Ti2IrGa3 in R-3m, with the lattice vectors of Hf2IrGa3 / r2SCAN / D(E) averaged from about 0.2 eV below to about 0.2 eV above EF 0.627 states/eV per atom
Ti4GeSbN2 in P-6m2 / r2SCAN / CIELAB lightness L* 79 / color coordinate a* -3 / CIELAB yellow-blue coordinate b* 3 / C* value in CIELAB color space 4
La2YSnN in P4/mmm / r2SCAN / cell length a 5.113 angstrom / unit cell dimension c 4.832 angstrom / mass density 6.566 g/cm^3 / mean nearest-neighbour distance 2.693 angstrom
YFe2As2 in I4/mmm / r2SCAN / ρ × λ (worst axis) 71.9 ×10⁻¹⁶ Ω m²
ordered MgSe0.5S0.5 in R-3m / diffusion Monte Carlo on cohesion (with LDA's fixed nodes, against r2SCAN+rVV10) / diffusion Monte Carlo correction to the cohesive energy -0.24 eV per atom
AlGa4NSb4 in R3m / PBEsol / E_form 0.04 eV per atom
CaSi/Si(110) contact, with H segregated at the interface / r2SCAN with HSE06 band edges (remark: this method failed its lab check) / Ec − EF at the interface 0.59 eV / EF − Ev at the interface 0.53 eV
ZrTiV3Ir in R3m / PET-MAD-S 1.6 (machine-learned potential) / θD from the mean sound velocity 332.7 K
CsRbLiAlH6 in P3m1 / r2SCAN / lowest zone-centre optic mode frequency (negative when imaginary) 53.95 cm-1 / average electronic part of the relative permittivity 3.044 / static refractive index n(0) averaged over directions 1.745 / signed birefringence (nε − nω) 0.011
Cs2KRhCl6 in Fm-3m / PET-MAD-S 1.6 (machine-learned potential) / atomic volume 30.1 Å^3/atom
Fe2O3 in Pna21, at 300 K / r2SCAN+U / median mean free path (MFP) of heat-conducting phonons 27 nm / median heat-carrier speed 3.2 km/s / median heat-carrier lifetime 8.6 ps
Pb2GeBr6 in R-3m / rVV10 (remark: doubtful) / hole conductivity effective mass (directional harmonic mean) 0.899 m_0
TaRuSe4 in Pmn21 / r2SCAN+rVV10 / magnetization M 0.00 Bohr magnetons per atom
Bi2OS2 in P4/nmm, -1.5% (110) biaxial strain / r2SCAN+D3(BJ) / lowest zone-centre optic mode frequency (negative when imaginary) 25.72 cm-1
Bi4I in C2/m / r2SCAN+rVV10 / B0 30 GPa
ScInSi2O7 in C2/m, random alloy / r2SCAN / mixing enthalpy 2.1 meV/atom / Ω (regular solution model) 0.046 eV per shared site / mass density 4.21 g/cm^3 / volume in excess of the Vegard's law prediction 0.1 %
CaNi2As2 in P4/nmm, -4.5% equibiaxial strain in (001), other strain components zero / PBEsol / energy relative to the unstrained structure 55.18 meV/atom / mean biaxial stress (tension positive) -13.47 GPa
La2ZnSn2 in C2/m / r2SCAN / ρ × λ (worst axis) 109 ×10⁻¹⁶ Ω m²
MgGaAlO4 in Imma / HSE06 / calculated Eg^dir 5.30 eV / calculated band gap with SOC 5.29 eV
Na3Sc3TiS8 in R-3m / r2SCAN / E_hull 11 meV/atom / cohesive energy Ec 4.81 eV per atom / mass density 2.69 g/cm^3
La2Pt4Sb3As in P-4m2 / r2SCAN / shortest Pt–As bond length 2.61 angstrom / shortest Pt–Sb bond length 2.61 angstrom / shortest La–Pt bond length 3.44 angstrom
MnP-type nickel monosilicide in Pnma / r2SCAN / absolute ratio of negative- to positive-Grüneisen mode contributions to thermal expansion at 300 K, calculated with r²SCAN 0.00 % / r2SCAN full-QHA average linear CTE at 300 K 9.9 ×10⁻⁶ K⁻¹ / thermal stress coefficient on Si (CTE from r2SCAN) 2.26 MPa/K [experiment: NiSi (Pnma): linear thermal expansion coefficient 12 10⁻⁶/K (approximate average for polycrystalline thin film)]
In4AlPSb4 in R3m / r2SCAN / lowest zone-centre optic mode frequency (negative when imaginary) 27.63 cm-1
Ta5Ag(001) surface in C2/m / r2SCAN / γ_surf 0.85 J/m2
Pt3Ag5 in R-3m / LDA (remark: doubtful) / D(E) averaged from about 0.2 eV below to about 0.2 eV above EF 0.372 states/eV per atom
BaCu2Se2 in P-3m1 / r2SCAN / atomic volume 22.7 Å^3/atom [experiment: BaCu2Se2 (Pnma): volume 21.78 Å³/atom (diffraction)]
beryllium hypophosphite in P4_12_12, lithium interstitial, atomic chemical potentials pinned by the products of host decomposition / r2SCAN+rVV10 with HSE06 band edges (remark: further charges may be stable) / formation energy with the Fermi level at midgap 1.72 eV
V9Cr3B8 in P2/m / r2SCAN / V 3d orbital occupancy per atom 3.9 / barycentre of the filled part of the V 3d band referenced to the Fermi energy -2.48 eV / Cr 3d orbital occupancy per atom 5.1 / barycentre of the filled part of the Cr 3d band referenced to the Fermi energy -2.24 eV / B 2p orbital occupancy per atom 2.7 / barycentre of the filled part of the B 2p band referenced to the Fermi energy -3.99 eV
Pb2SnS3 in Imm2 / r2SCAN+rVV10 / E_hull 35 meV/atom / cohesive energy Ec 3.74 eV per atom / mass density 6.80 g/cm^3 / formation energy E_f calculated with spin–orbit coupling (SOC) -0.509 eV per atom
silver dichloride in C2/m / r2SCAN+rVV10 / E_hull 7 meV/atom / cohesive energy Ec 2.50 eV per atom / mass density 4.14 g/cm^3
beta-gallium(III) oxide in C2/m, pair made of carbon incorporated on the oxygen sublattice and calcium incorporated on the gallium sublattice / HSE06 (remark: the host may rearrange around C_O–Ca_Ga(+3); C_O–Ca_Ga(+3) may not be converged; C_O(+5) may not be converged) / binding energy (energy released on pairing) for Fermi level at the host's own trapped hole's level 0.37 eV
SrInTaO5 in C2/c, mobile holes (h⁺) / HSE06 + SOC / thermoelectric power (TEP) at 300 K with doping of 1e+18 per cubic centimetre 688 μV/K / thermoelectric power (TEP) at 300 K with doping of 1e+19 per cubic centimetre 490 μV/K / thermoelectric power (TEP) at 300 K with doping of 1e+20 per cubic centimetre 294 μV/K / thermoelectric power (TEP) at 300 K with doping of 1e+21 per cubic centimetre 114 μV/K